First-principles data

[r2SCAN+D3(BJ)] C12H11Cl3CoN6 (space group #2): lattice constant b = 9.670 Å, lattice constant c = 12.37 Å, density = 1.746 g/cm³, mean distance to the nearest neighbour = 1.250 Å, shortest distance from Cl to its first shell of neighbours = 2.024 Å, longest distance from Cl to its first shell of neighbours = 2.547 Å [observed: a = 6.717, b = 9.674, c = 12.513 Å (single crystal, 100 K, single-crystal X-ray diffraction, on the paper's own axes)]